DFT results

the RPA on the volume (on PBEsol's orbitals) run on cubic Cs3SbO4 (P-43m) finished: volume in the random-phase approximation = 27.63 A^3/atom
the RPA on the volume (on PBEsol's orbitals) run on rhombohedral Mg5SeS4 (R-3m) finished: volume in the random-phase approximation = 17.93 A^3/atom
the RPA on the volume (on PBEsol's orbitals) run on trigonal zinc titanium nitride (P3m1) finished: volume in the random-phase approximation = 10.71 A^3/atom
the RPA on the volume (on PBEsol's orbitals) run on ellisite (Tl3AsS3) finished: volume in the random-phase approximation = 26.63 A^3/atom; vs lab value: volume 26.41 Å³/atom (diffraction)
the RPA on the volume (on PBE's orbitals) run on Pb2MgTeO6 (Fm-3m) finished: volume in the random-phase approximation = 12.68 A^3/atom; vs lab value: volume 12.79 Å³/atom (diffraction)
the RPA on the volume (on PBEsol's orbitals) run on Fr2PoI4Br2 (I4/mmm) finished: volume in the random-phase approximation = 43.44 A^3/atom
the RPA on the volume (on PBEsol's orbitals) run on Fr2PdBr4 (P42/mnm) finished: volume in the random-phase approximation = 42.28 A^3/atom